Calculated properties

tetragonal Ga4InCuSe8 (P-42m) | r2SCAN+rVV10 | Pugh ratio (K/G) 1.86 | longitudinal sound velocity vL 3.89 km s⁻¹ | transverse sound velocity 2.18 km s⁻¹ | Debye velocity 2.42 km s⁻¹ | Debye temperature 250 K | theoretical minimum κL 0.55 W m⁻¹ K⁻¹
rhombohedral Ba8As4Br3Cl (R-3m) | HSE06 | calculated band gap Eg 1.7 eV
rhombohedral Fe8NbY3 (R3m) | r2SCAN with spin–orbit coupling | mL(Nb) with spins along the c direction -0.029 μ_B | mL(Nb) with spins along the a direction -0.029 μ_B
trigonal Al8Y3La (P3m1) | r2SCAN | density of states at the Fermi level 0.54 per eV per atom
an amorphous solid of 20.0% As, 80.0% Se by atoms | r2SCAN+rVV10 (remark: a learned potential made the glass) | mean Born effective charge (BEC) on arsenic atoms 1.70 e | mean Born effective charge (BEC) on selenium atoms -0.42 e
hexagonal NiSr (P6_3/mmc) | r2SCAN+rVV10 | magnetic moment per atom 0.0 μB/atom
Cs2AgInCl6 double perovskite (Fm-3m) | revPBE+D3 | ΔEf -1.5 eV atom⁻¹
rhombohedral ScBiTe3 (R3m), Te self-interstitial (Te_i) | r2SCAN+rVV10 with HSE06 band edges (remark: further charges may be stable) | spectral width of the emission at room temperature (e⁻ capture, initial q = +1) 0.25 eV
monoclinic Ca3Ge2As4 (P2_1/c) | r2SCAN | average volume per atom 25 Å^3/atom [experimental value: volume = 24.41 Å³/atom (diffraction)]
tetragonal Ag6GeO8S (I4_1/amd) | r2SCAN | density of states at the Fermi level 0.021 per eV per atom
C11H8N4 (P21/m) | r2SCAN+rVV10 | average volume of carbon atoms by Bader partitioning 8.7 Å³ | average volume of hydrogen atoms by Bader partitioning 5.9 Å³ | average volume of nitrogen atoms by Bader partitioning 18.9 Å³
PbGeSe2 (Pmc21), (110) surface | r2SCAN+rVV10 | surface energy σ 0.4 J m⁻²
α-FeBiO3 | BLYP | calculated band gap Eg 1.1 eV
NiCuSn (P42/mmc) | r2SCAN | absorption cross section per particle volume (C_abs/V) for a small sphere immersed in water, 400 to 700 nm 20 μm²/μm³ | absorption cross section per particle volume (C_abs/V) for a small sphere immersed in water, 700 to 1350 nm 7.9 μm²/μm³
triclinic ZnRbBP2O8 (P-1), calculated at 600 K | r2SCAN | lattice thermal conductivity (kL) 1.1 W m⁻¹ K⁻¹ | isotopically pure lattice thermal conductivity 1.1 W m⁻¹ K⁻¹ | lattice thermal conductivity of a polycrystal with 100 nm grains 1.0 W m⁻¹ K⁻¹ | thermal diffusivity of the lattice 0.41 mm²/s | constant-volume heat capacity 2.58 MJ/(m³ K) | anharmonic linewidth/frequency (heat-capacity-weighted, %) 7.5
Y4AsTe3 (Cmmm) | r2SCAN | ρ 5.96 g/cm^3 | E_compound − E_competing phases 18 meV atom⁻¹ | cohesive energy of the solid 4.91 eV atom⁻¹ | DOS at the Fermi level 0.42 per eV per atom
monoclinic C2H7CoO8P (P2_1/c) | r2SCAN+U+rVV10 | magnetic moment per atom 0.0 μB/atom
monoclinic V2NiS4 (C2/m) | HSE06 | calculated band gap Eg 1.1 eV
orthorhombic Cu2SiS3 (Cmc2_1), -3% (001) biaxial strain, out-of-plane dimension fixed | PBE0-1/3 (remark: without LO-TO splitting) | ω_max(Γ) 618 cm-1
rhombohedral Cd4MgS5 (R3m) | vdW-DF2 | lowest zone-centre optic mode frequency (negative when imaginary) 29.80 cm-1
monoclinic HgSO4·3H2O (Cc) | r2SCAN+rVV10 | hull distance 5 meV atom⁻¹ | cohesive energy of the solid 3.63 eV atom⁻¹ | ρ 3.95 g/cm^3 | formation energy with SOC -1.111 eV atom⁻¹
MgCdPd3Si (R3m), +1.6% uniaxial strain along [1-100] | MACE-MPA-0 (machine-learned potential) | lowest zone-centre optic mode frequency (negative when imaginary) -39.67 cm-1
orthorhombic IrCa5 (Pnma) | r2SCAN | density of states at the Fermi level 0.62 per eV per atom
Fm-3m Rb2TeCl6(111) on Fm-3m Cs2PtCl6(111) | r2SCAN+rVV10 with HSE06 band edges | valence band offset ΔEv (positive if lower in Cs2PtCl6) 1.03 eV | conduction band offset ΔEc (positive if lower in Cs2PtCl6) 0.949 eV